Calculated properties

When tetragonal Y2S in P4/nmm, #129 is calculated with r2SCAN, the G-modulus is 44 GPa and the Young's modulus (Y) is 109 GPa.
When monolayer phosphorene on Ni(111) is calculated with r2SCAN+rVV10, the work of adhesion W_adh for rigid separation is 2.991 J/m², the monolayer–substrate separation is 1.811 Å, the work function Φ of the contact is 4.937 eV and the vacuum-level shift ΔE_vac upon sheet adsorption is -0.336 eV.
When monoclinic LaRhZn3 in P2_1/m, #11 is calculated with r2SCAN, the orbital-resolved DOS at EF for La 5d (eV⁻¹ per La atom) is 0.74, the orbital-resolved DOS at EF for La 4f (eV⁻¹ per La atom) is 0.096, the orbital-resolved DOS at EF for Rh 4d (eV⁻¹ per Rh atom) is 0.43 and the orbital-resolved DOS at EF for Zn 3d (eV⁻¹ per Zn atom) is 0.008.
We ran an estimate of Ce³⁺'s light (r2SCAN+U ΔSCF and a learned potential's force constants, scaled to measurement) on tetragonal tristrontium aluminate (Sr3Al2O6) in I4/mmm, #139 and found that its predicted energy of the 5d–4f luminescence of Ce³⁺ is 1.63 eV.
When a configurationally random alloy of (Ta0.75V0.25)2GaC in P6_3/mmc, #194 is calculated with r2SCAN, the formation enthalpy is -0.57 eV atom⁻¹.
When tetragonal Y3Rh2Sn in P4/mmm, #123 is calculated with r2SCAN, the Re εr at 633 nm wavelength is 0.94 and the imaginary part of the relative permittivity at 633 nm is 15.
We ran r2SCAN on the 121Sb Mössbauer parameters of orthorhombic cesium tetrafluoroantimonate(III) (CsSbF4) in Pbam, #55 and found that its average isomer shift relative to InSb is -5.37 mm/s.
When Ti5In2Al in I4/mmm is calculated with r2SCAN, the G-modulus is 52.9 GPa, the Young's modulus (Y) is 136 GPa, the Poisson's ratio is 0.28, the ρ is 5.72 g/cc, the bulk modulus is 105 GPa and the universal anisotropy index A^U is 3.0.
When tetragonal Nb2WZn in P4/mmm, #123 is calculated with r2SCAN, the electron occupation of the 4d subshell per niobium atom is 4.4, the band center ε_4d − EF of occupied Nb states is -2.33 eV, the electron occupation of the 5d subshell per tungsten atom is 5.0, the band center ε_5d − EF of occupied W states is -2.36 eV, the electron occupation of the 3d subshell per zinc atom is 9.9 and the band center ε_3d − EF of occupied Zn states is -7.37 eV.
When LaZrSbO6 in P312 is calculated with r2SCAN, the lowest optical-branch frequency at the BZ center (negative for an imaginary mode) is 95.83 1/cm, the average lattice thermal conductivity at room temperature is 5.609 W m⁻¹ K⁻¹, the in-plane (⊥ c) lattice thermal conductivity at room temperature is 5.987 W m⁻¹ K⁻¹, the c-axis κ_lat at room temperature is 4.854 W m⁻¹ K⁻¹ and the average κL at room temperature (isotopically pure) is 5.629 W m⁻¹ K⁻¹.
When rhombohedral Ag2BiTeO6 in R-3, #148 is calculated with r2SCAN, the N(EF) is 0.44 per eV per atom.
When orthorhombic thallium nickelate (TlNiO3) in Pnma, #62 is calculated with r2SCAN, the V/N is 10.6 A^3/atom. As measured, TlNiO3 (P21/c) has a volume of 10.66 Å³/atom (diffraction).
We ran r2SCAN on orthorhombic La5In2Ga in Pbam, #55 and found that its N(EF) is 0.67 per eV per atom.
When tetragonal Y2Pt2In in P4/mbm, #127 is calculated with PBEsol + SOC, the maximum phonon energy is 24 meV.
When tetragonal ZnHfN2 in I4_1/amd, #141 is calculated with PET-OMat-S (machine-learned potential), the lowest optical-branch frequency at the BZ center (negative for an imaginary mode) is -80.52 1/cm.
When lisiguangite (BiCuPtS3) is calculated with r2SCAN, the centre wavenumber of the strongest Raman band is 58 1/cm, the percentage contribution of the strongest mode to the total integrated Raman intensity is 18, the scattering efficiency of the strongest Raman line is 73000 ×10⁻⁹ per cm per sr, the total Raman efficiency S_tot is 410000 ×10⁻⁹ per cm per sr and the average high-frequency dielectric constant ε∞ is 17.23.
When an interstitial Cr atom in β-gallium oxide (Δμ at the growth limit of lowest defect ΔHf) is calculated with r2SCAN with HSE06 band edges (remark: further charges may be stable), the E_form (EF at midgap) is 0.46 eV.
When a substitutional vanadium impurity at the W site in orthorhombic tungsten dichloride dioxide (WO2Cl2) in Pmc2_1, #26 (in equilibrium with the host's decomposition products) is calculated with r2SCAN+rVV10 with HSE06 band edges (remark: further charges may be stable), the formation energy at the VBM for charge state +1 is 1.69 eV, the formation energy at the VBM for charge state 0 is 3.27 eV, the formation energy at the VBM for charge state -1 is 4.29 eV and the formation energy at the VBM for charge state -2 is 7.63 eV.
We ran r2SCAN on tetragonal tantalum digermanide (TaGe2) in P4/nmm, #129 and found that its ρλ product along the least favorable axis is 56.4 ×10⁻¹⁶ Ω m².
We ran PBEsol on Au3Ag4 in Immm and found that its formation enthalpy is -0.06 eV atom⁻¹.
We ran HSE06 on the (11-20) surface of trigonal GaAlN2 in P3m1, #156 (top layer GaAlN2, then GaAlN2, from the bulk band edges) and found that its surface electron affinity (EA) is 2.30 eV.
When 9R sodium is calculated with r2SCAN, the interband part of Im ε(ω) at a photon energy of 3 eV is 0.09 and the interband part of Im ε(ω) at a photon energy of 5 eV is 0.03.
We ran r2SCAN on cubic potassium hexafluorotantalate (KTaF6) in Fm-3m, #225 and found that its electron occupation of the 3p subshell per potassium atom is 6.0, its DOS-weighted average of E − E_VBM over occupied K 3p states is -8.22 eV, its electron occupation of the 5d subshell per tantalum atom is 2.0, its DOS-weighted average of E − E_VBM over occupied Ta 5d states is -2.48 eV, its electron occupation of the 2p subshell per fluorine atom is 5.5 and its DOS-weighted average of E − E_VBM over occupied F 2p states is -1.07 eV.
When trigonal Pt7Al3O6 in P3m1, #156 is calculated with r2SCAN, the net magnetic moment μ is 0.00 μB per atom.
We ran r2SCAN on orthorhombic LaNi6Sn6 in Immm, #71 and found that its Re εr at 633 nm wavelength is 2.7 and its imaginary part of the relative permittivity at 633 nm is 19.
We ran PET-OMat-S (machine-learned potential) on monoclinic CdPb3Sn2Se4Te2 in C2, #5 (remark: doubtful: the cell and its end members may not have kept one structure) and found that its ΔH_mix relative to Pb2SnSe2Te (Immm) and Cd2SnSe2Te (Immm) is 4.446 meV/atom.
We ran r2SCAN + SOC on conduction electrons in olivine-type Mg2GeS4 and found that its max. power factor/τ (T = 300 K) is 7.2 ×10¹⁰ W/(m K² s), its max. power factor/τ (T = 600 K) is 18 ×10¹⁰ W/(m K² s) and its max. power factor/τ (T = 900 K) is 26 ×10¹⁰ W/(m K² s).
We ran r2SCAN on BaTaF7 in P21/m and found that its heat capacity per unit mass at constant volume and 298 K is 0.415 J/g·K.
When a sheet of Hf3TiS8 is calculated with HISS, the theoretical minimum vertical band gap is 2.007 eV.
When tetragonal RbNa2NbO4 in I-42m, #121 is calculated with HSE06, the theoretical direct band gap is 5.87 eV and the theoretical Eg (with SOC) is 5.74 eV.
We ran r2SCAN+rVV10 on triclinic C40H20F8N4O8 in P-1, #2 and found that its electron occupation of the 2p subshell per carbon atom is 2.5, its DOS-weighted average of E − E_VBM over occupied C 2p states is -5.31 eV, its electron occupation of the 1s subshell per hydrogen atom is 0.6, its DOS-weighted average of E − E_VBM over occupied H 1s states is -6.20 eV, its electron occupation of the 2p subshell per oxygen atom is 4.7 and its DOS-weighted average of E − E_VBM over occupied O 2p states is -3.53 eV.
We ran r2SCAN on the (312) surface of tetragonal dimanganese boride and found that its surface energy γ is 2.61 J/m².